Calculated properties

| Formula | Symmetry | Case | Method | Remark | Result | experimental value |
|---|---|---|---|---|---|---|
| WSe2 | P-6m2 | at 4 GPa | GFN1-xTB (tight binding) | - | volume 19.3 Å³ per atom | WSe2 (P63/mmc) at ambient pressure: volume 20.15 Å³/atom (diffraction) |
| orthorhombic BaSrSnGe | Amm2, no. 38 | - | r2SCAN | - | plasma frequency 2.27 eV; rms Fermi velocity 4.95 ×10⁵ m/s; resistivity times mean free path 49.6 ×10⁻¹⁶ Ω m²; lowest plasma frequency 1.45 eV; highest plasma frequency 2.87 eV; resistivity times mean free path along best axis 35.6 ×10⁻¹⁶ Ω m² | - |
| orthorhombic PbCrO(BO3) | Pnma, no. 62 | - | r²SCAN+U | - | shear modulus 49 GPa; Young's modulus 124 GPa | - |
| tetragonal LaMg4Zn2 | P42/mnm, no. 136 | - | r2SCAN | - | states at the Fermi level 0.46 per eV per atom | - |
| cubic CaSn3Se4 | Pm-3m, no. 221 | - | r2SCAN | - | density 5.461 g/cm³; mean distance to the nearest neighbour 3.002 Å; lattice constant a 6.005 Å; mean distance from Sn to its 6 nearest neighbours 3.002 Å; mean distance from Ca to its 6 nearest neighbours 3.002 Å | - |
| PtCrRhO6 | P-31c | - | r2SCAN | - | formation energy -1.17 eV per atom | - |
| tetragonal La2FeCuN | P4/mmm, no. 123 | - | r2SCAN | - | electrons per atom (filled shells, La 5d) 2.2; band centre from the Fermi level (filled shells, La 5d) -2.07 eV; electrons per atom (filled shells, La 4f) 0.2; band centre from the Fermi level (filled shells, La 4f) -1.94 eV; electrons per atom (filled shells, Fe 3d) 6.5; band centre from the Fermi level (filled shells, Fe 3d) -2.67 eV | - |
| monoclinic Sr3Au4Ga2 | C2/m, no. 12 | - | r2SCAN | - | plasma frequency 3.34 eV; rms Fermi velocity 4.49 ×10⁵ m/s; resistivity times mean free path 22.6 ×10⁻¹⁶ Ω m²; lowest plasma frequency 2.56 eV; highest plasma frequency 4.12 eV; resistivity times mean free path along best axis 15.1 ×10⁻¹⁶ Ω m² | - |
| orthorhombic Ba3Al2Ge3 | Pnma, no. 62 | - | r2SCAN | - | volume 29.5 Å³ per atom | - |
| trigonal MgBeAsH | P3m1, no. 156 | - | PBEsol | - | lowest optical phonon at the zone centre (negative if imaginary) 135.1 cm⁻¹ | - |
| rhombohedral La2MgNiO6 | R-3, no. 148 | magnesium antisite on the nickel site, growth conditions giving the lowest defect formation energy | r²SCAN with HSE06 band edges | further charges may be stable | formation energy with Fermi level at valence band top (charge 0) 3.31 eV; formation energy with Fermi level at valence band top (charge -1) 3.64 eV; formation energy with Fermi level at valence band top (charge -2) 4.66 eV | - |
| monoclinic CaInF5 | C2/c, no. 15 | indium antisite on the calcium site | HSE06 | - | transition level above valence band (+1/-1) 5.79 eV; transition level below conduction band (+1/-1) 1.58 eV | - |